DFT results

According to r2SCAN+D3(BJ), C9H6FeO8 in P-1 (at 1.5 GPa) has a volume of 10.3 A^3/atom. In the lab, C9H6FeO8 (P-1) at ambient pressure shows a volume of 11.81 Å³/atom (100 K, diffraction). According to r²SCAN, monoclinic Ti6NbPt5 in #10 has an avg. Bader vol. (Ti) of 9.9 Å^3, an avg. Bader vol. (Nb) of 17.9 Å^3 and an avg. Bader vol. (Pt) of 22.5 Å^3.